Measured properties

- Sr2ZnReO6 (I4/m, Z = 2, neutron diffraction): unit cell volume (experimental) 249.1 Å³
- La10Si8O3 (P6/mmm, 21 atoms per cell, 298 K, diffraction): unit cell volume (experimental) 488.2 Å³
- ZnAl2S4 (spinel, Fd-3m, Z = 8): unit cell volume (experimental) 1000 Å³
- K2Zr2NiH12O6F12 (P21/c, Z = 2, 296 K, diffraction): unit cell volume (experimental) 777.8 Å³
- YbC2 (I4/mmm, Z = 2, 298 K, synchrotron powder diffraction): unit cell volume (experimental) 81.03 Å³
- Li4Re6S11 (Pccn, Z = 4, diffraction): unit cell volume (experimental) 1565 Å³
- Mn2VO4 (cubic spinel, Fd-3m, Z = 8, 298 K): unit cell volume (experimental) 631.4 Å³
- NaNbO3 (perovskite, Pm-3m, 5 atoms per cell, cubic perovskite cell): unit cell volume (experimental) 59.32 Å³
- NpIr2 (Fd-3m, 24 atoms per cell): unit cell volume (experimental) 423.4 Å³
- VCr2C2 (Cmcm, 20 atoms per cell, diffraction): unit cell volume (experimental) 185.4 Å³
- Ca2Al2SiO7 (gehlenite, P-421m, 24 atoms per cell): unit cell volume (experimental) 298.6 Å³
- LiIO3 (α, P63, 10 atoms per cell, 298 K): unit cell volume (experimental) 134.6 Å³
- C16H20NS (P-1, 76 atoms per cell, 100 K, diffraction): unit cell volume (experimental) 705.1 Å³
- AgSbF6 (Ia-3, 64 atoms per cell, powder X-ray diffraction): unit cell volume (experimental) 957.7 Å³
- Cu3N (D0_9, Pm-3m, 4 atoms per cell): unit cell volume (experimental) 55.52 Å³
- HfC8Cl4O2 (P212121, Z = 4, diffraction): unit cell volume (experimental) 1455 Å³
- C10H10FeN4O10 (P-1, 35 atoms per cell, 298 K, diffraction): unit cell volume (experimental) 363.5 Å³
- MoC (γ, P-6m2, 2 atoms per cell, x-ray diffraction): unit cell volume (experimental) 20.43 Å³
- CuH6C4O6 (P21/c, Z = 2, 293 K, diffraction): unit cell volume (experimental) 328.7 Å³
- AgSbO3 (cubic, Fd-3m, 80 atoms per cell): unit cell volume (experimental) 1071 Å³
- GdAl2Si2 (P-3m1, Z = 1, diffraction): unit cell volume (experimental) 101.3 Å³
- Ca3Zn3(TeO6)2 (yafsoanite, Ia-3d, Z = 8): unit cell volume (experimental) 2016 Å³
- MgO (periclase, Fm-3m, 8 atoms per cell): unit cell volume (experimental) 74.71 Å³
- Sc(FeGe)6 (P6/mmm, Z = 1, powder X-ray diffraction): unit cell volume (experimental) 180.6 Å³